Experimental results

H2C3S2N (P21/c, Z = 4, 291 K, diffraction) by measurement -> unit cell volume 449.9 Å³, or 14.06 Å³ per atom
Si3N4 (P63/m, 14 atoms per cell, 295 K, diffraction) by measurement -> unit cell volume 145.5 Å³, or 10.40 Å³ per atom
V2O5 (Pmmn, Z = 2, 292 K, diffraction) by measurement -> unit cell volume 179.2 Å³, or 12.80 Å³ per atom
WSi2 (tetragonal MoSi2-type, I4/mmm, 6 atoms per cell, powder X-ray diffraction) by measurement -> unit cell volume 80.89 Å³, or 13.48 Å³ per atom
CdCr2O4 (spinel, Fd-3m, Z = 8) by measurement -> unit cell volume 633.8 Å³, or 11.32 Å³ per atom
PtP2 (Pa-3, 12 atoms per cell, Guinier X-ray powder diffraction) by measurement -> unit cell volume 184.8 Å³, or 15.40 Å³ per atom
CoHf (CsCl type, Pm-3m, Z = 1) by measurement -> unit cell volume 31.67 Å³, or 15.84 Å³ per atom
Cr3Rh (A15, Pm-3n, 8 atoms per cell) by measurement -> unit cell volume 102 Å³, or 12.76 Å³ per atom
NbN (P63/mmc, Z = 2, diffraction) by measurement -> unit cell volume 42.22 Å³, or 10.56 Å³ per atom
BaTiO3 (tetragonal perovskite, P4mm, Z = 1, 300 K, high-resolution XRD) by measurement -> unit cell volume 64.35 Å³, or 12.87 Å³ per atom
AlBO3 (R-3c, hexagonal axes, Z = 6, X-ray diffraction at ambient conditions) by measurement -> unit cell volume 237.2 Å³, or 7.91 Å³ per atom
CeRh3 (Pm-3m, Z = 1, diffraction) by measurement -> unit cell volume 65.1 Å³, or 16.28 Å³ per atom